Computed values

## Pr3Nd2Pt2Bi [Fmm2]
r2SCAN results
average volume per atom: 29.1 Å^3/atom

## TiAu5 [Cmmm], P = 5 GPa
HSEsol results
average volume per atom: 16.3 Å^3/atom

## Ga4NP2Sb [P3m1]
PET-OMat-S (machine-learned potential) results
average volume per atom: 20.5 Å^3/atom

## Au3VSe4 [P-43m]
r2SCAN+rVV10 results
average volume per atom: 26.4 Å^3/atom

## InGa6P7 [R3]
MACE-MPA-0+D3(BJ) (machine-learned potential) results
average volume per atom: 21.0 Å^3/atom

## YMgPt2 [P4/mmm]
r2SCAN results
average volume per atom: 18.5 Å^3/atom

## Ba2I3Br [P-4m2]
HSE06+D3 results
average volume per atom: 44.8 Å^3/atom

## BaSr2Cu3O6 [P4/mmm]
r2SCAN results
average volume per atom: 14.9 Å^3/atom

## CuTiSbS4 [Pnma]
r2SCAN+rVV10 results
average volume per atom: 20.1 Å^3/atom

## LaAgSb2 [P4/nmm]
r2SCAN0 results
average volume per atom: 26.6 Å^3/atom

## LaFeZn11 [C2/m]
r2SCAN results
average volume per atom: 15.6 Å^3/atom

## Sr2FePuO6 [P21/c]
r2SCAN+U results
average volume per atom: 13.6 Å^3/atom

## Y3Cu2Zn9 [Immm]
r2SCAN results
average volume per atom: 17.0 Å^3/atom

## W2AlSi3 [P4mm]
r2SCAN results
average volume per atom: 13.8 Å^3/atom

## CuAlS2 [R-3m]
LDA+U results
average volume per atom: 17.8 Å^3/atom
lab value: CuAlS2 (I-42d): volume 18.57 Å³/atom (diffraction)

## chalcopyrite CuBSe2 [I-42d]
rev-vdW-DF2 results
average volume per atom: 17.1 Å^3/atom

## Ni2ZnSi3 [P-4m2], no spin
r2SCAN results
average volume per atom: 13.2 Å^3/atom

## YZnGe [P63/mmc]
r2SCAN results
average volume per atom: 20.1 Å^3/atom

## SrCaSi4 [I-4m2]
LDA results
average volume per atom: 20.5 Å^3/atom

## GeBi6Te10 [R-3m], -1.2% isotropic strain within the (0001) plane
rev-vdW-DF2 results
average volume per atom: 33.5 Å^3/atom

## Yb2Te5O13 [P-1]
r2SCAN+rVV10 results
average volume per atom: 14.8 Å^3/atom
lab value: volume 15.00 Å³/atom (diffraction)

## LiFe(SeO3)2 [I-42d]
r2SCAN+U results
average volume per atom: 14.3 Å^3/atom

## Li6ZnBr8 [Fm-3m]
r2SCAN results
average volume per atom: 21.8 Å^3/atom

## CuTa2O6 [P42/mnm], -3% uniaxial strain along [110]
PET-OMat-S (machine-learned potential) results
average volume per atom: 11.6 Å^3/atom

## Tl2U3TiO12 [R-3m]
r2SCAN results
average volume per atom: 17.8 Å^3/atom

## Pt2Ni3Pb4 [P3m1], P = 6 GPa
HSE06 results
average volume per atom: 18.0 Å^3/atom

## ZrZn2Sb [I-4m2]
MACE-MPA-0 (machine-learned potential) results
average volume per atom: 18.5 Å^3/atom

## LaCu2Al4Si [P4/nmm]
r2SCAN results
average volume per atom: 17.5 Å^3/atom

## MgZrPt6 [P4/mmm]
r2SCAN results
average volume per atom: 15.7 Å^3/atom

## AlGe3N5 [Cm]
r2SCAN results
average volume per atom: 12.0 Å^3/atom

## C6H5NO2 [P-1], P = 0.5 GPa
rVV10 results
average volume per atom: 9.0 Å^3/atom
lab value: C6H5NO2 (P-1) at ambient pressure: volume 9.83 Å³/atom (293 K, diffraction)

## SiGeO4 [Cc], +1.6% isotropic strain within the (001) plane
r2SCAN-L results
average volume per atom: 15.8 Å^3/atom